DFT results

HgGa<sub>2</sub>O<sub>4</sub> [Fd-3m] by HSE06 -> cell volume per atom 11.7 Å^3/atom
Cs<sub>2</sub>SiS<sub>3</sub> [C2/m] by r2SCANh -> cell volume per atom 33.7 Å^3/atom
GeSb2O6 [P312] by PBE -> cell volume per atom 12.8 Å^3/atom
ferroelectric NaNO<sub>2</sub>, (010) plane strained biaxially by -0.5% by MACE-MPA-0 (machine-learned potential) -> cell volume per atom 13.9 Å^3/atom [experimental value: unstrained NaNO2 (Imm2): volume 13.83 Å³/atom (diffraction)]
bcc Rb, (001) plane strained biaxially by -0.8% by r²SCAN (remark: doubtful: the k-mesh, or the interpolation on it, may be too coarse) -> cell volume per atom 95.0 Å^3/atom [experimental value: unstrained Rb (Im-3m): volume 88.14 Å³/atom (77 K, diffraction)]
In<sub>2</sub>GaSb<sub>3</sub> [I-4m2] by PET-OMAD-S (machine-learned potential) -> cell volume per atom 32.5 Å^3/atom
Gd<sub>2</sub>Pt<sub>2</sub>Cu<sub>3</sub>Zn<sub>5</sub> [R3m] by r2SCAN+rVV10 -> cell volume per atom 15.1 Å^3/atom
Heusler Ni<sub>2</sub>MnSn [Fm-3m] by PBE -> cell volume per atom 13.9 Å^3/atom [experimental value: volume 13.85 Å³/atom (diffraction)]